Simulation summary

C12H11Cl3N3Ru (P-1) | r²SCAN+rVV10 | V/N 11 Å³/atom
Li2RhGa (#216), (001) in-plane biaxial strain of -1.2% | HSE12s | V/N 13 Å³/atom; vs lab value: unstrained Li2RhGa (F-43m): volume = 13.72 Å³/atom (diffraction)
Mg4PdAg2 (#166) | r²SCAN | V/N 19 Å³/atom
SrTa2V2O11 (Cm) | r²SCAN | V/N 15 Å³/atom
CsMo2O2(PO4)(P2O7) (#4) | r²SCAN+U | V/N 16 Å³/atom
In6WO12 (R-3) | r²SCAN | V/N 12 Å³/atom; vs lab value: volume = 12.19 Å³/atom (diffraction)
CaLaPt2P2 (#164) | r²SCAN | V/N 21 Å³/atom
Ga2AlAsSb2 (#119), ε_[110] = -1%, uniaxial | PET-OMat-S (machine-learned potential) | V/N 22 Å³/atom